Computed values

We ran r2SCANh on Sr23CuW7ReO48 [P1] and found that its theoretical band gap is 1.81 eV.
When the In0.9375Al0.0625As0.3125P0.6875–ZnTe heterointerface (substrate: InAs0.5P0.5(110)) is calculated with HSE06 + spin-orbit coupling (remark: this method failed a lab check: barrier for electrons), the electron barrier from the first layer into the second is 1.30 eV.
We ran r2SCAN on a learned potential's paths on Ba migration by the vacancy mechanism in Ba3AlGe2 [Pnma] (path: the easiest that leads in all three directions) and found that its migration barrier in all three directions is 0.77 eV.
When Pm substituting for Cu (Pm_Cu) in BaCuSeF [#129] (in the growth that favours it most) is calculated with r2SCAN with HSE06 band edges, the formation energy with Fermi level at valence band top (charge +2) is 2.34 eV, the formation energy with Fermi level at valence band top (charge +1) is 3.87 eV, the formation energy with Fermi level at valence band top (charge 0) is 5.50 eV, the formation energy with Fermi level at valence band top (charge -1) is 7.61 eV, the formation energy with Fermi level at valence band top (charge -2) is 9.87 eV and the formation energy with Fermi level at valence band top (charge -3) is 12.50 eV.
We ran HSE06 on La2SnO [#129] and found that its theoretical band gap is 0.00 eV.
When AlSiTe3 [P-31m] is calculated with r2SCAN+rVV10, the shear modulus is 18 GPa and the Young's modulus is 45 GPa.
When Ta2WRh [#123] is calculated with r2SCAN, the reflectance (450 nm) is 61 %, the reflectance (550 nm) is 67 %, the reflectance (633 nm) is 66 % and the reflectance (650 nm) is 64 %.
When MgPd3Al2 [#123] is calculated with r2SCAN, the bulk modulus is 133 GPa.
When I-43m Ca4Al6O13(100) on P4/nmm CaHI(001) is calculated with r2SCAN+rVV10, the work of separation is 0.330 J/m², the shortest distance across is 2.27 Å and the interface dipole is -1.15 eV.
When valence-band holes in orthorhombic CaZrO3 [#62] is calculated with r2SCAN + spin-orbit coupling, the Seebeck coefficient at 300 K (doping 1e+18 per cm³) is 687 μV/K, the Seebeck coefficient at 300 K (doping 1e+19 per cm³) is 490 μV/K, the Seebeck coefficient at 300 K (doping 1e+20 per cm³) is 304 μV/K and the Seebeck coefficient at 300 K (doping 1e+21 per cm³) is 164 μV/K.
We ran HSE06 on ordered Cs1.5K0.5ReO4 [#12] and found that its sizes of the largest moments within atomic spheres (Re) is 0.31 μB.
We ran r2SCAN on triclinic Ca5(AsO4)3F apatite and found that its formation energy is -2.65 eV/atom.
We ran r2SCAN on MgAu8Sn2 [#71] and found that its colour CIELAB (L*) is 88, its colour CIELAB (a*) is 1, its colour CIELAB (b*) is 5 and its colour CIELAB (C*) is 5.
We ran PBEsol on Cu3TiTe4 [#215] and found that its theoretical band gap is 0.00 eV.
When Cs2SrSiSe4 [#14] is calculated with HSE06, the theoretical least direct gap is 3.68 eV and the theoretical band gap with spin-orbit coupling is 3.63 eV.
We ran r2SCAN+U+rVV10 on Na4MnCl6F [#119] and found that its density is 2.16 g/cm³.
When WNi2Si3 [Pmc21] (+1.5% biaxial strain in the (100) plane) is calculated with LDA, the density of states within about 0.4 eV of the Fermi level is 0.284 states/eV per atom.
When Co2Al3 [#194] (at 6 GPa) is calculated with PET-OMAD-S (machine-learned potential), the volume is 13.8 Å³/atom.
We ran r2SCAN+U on Na2Ti3O7 [P21/m] and found that its volume is 12.1 Å³/atom. When it is measured, the volume is 12.16 Å³/atom (diffraction).
When Fe5Si7 [#107] is calculated with MS-PBEl, the magnetic moment is 0.42 μB/atom.
We ran r2SCAN+U on CaLaMnSbO6 [#7] and found that its theoretical least direct gap is 2.48 eV.
We ran r2SCAN on SbO(AsO4) [#15] (at 300 K) and found that its lattice thermal conductivity within one 100 nm grain (a) is 5.2 W/(m K), its lattice thermal conductivity within one 100 nm grain (b) is 4.6 W/(m K) and its lattice thermal conductivity within one 100 nm grain (c) is 7.3 W/(m K).
When Sr2AgHgBi2 [#156] (2 + 2 superlattice) is calculated with PET-MAD-S 1.6 (machine-learned potential), the bulk modulus is 36 GPa.
We ran r2SCAN+rVV10 on C16H17BrO4 [P21] and found that its energy above hull is 208 meV/atom, its cohesive energy is 4.86 eV/atom and its density is 1.54 g/cm³.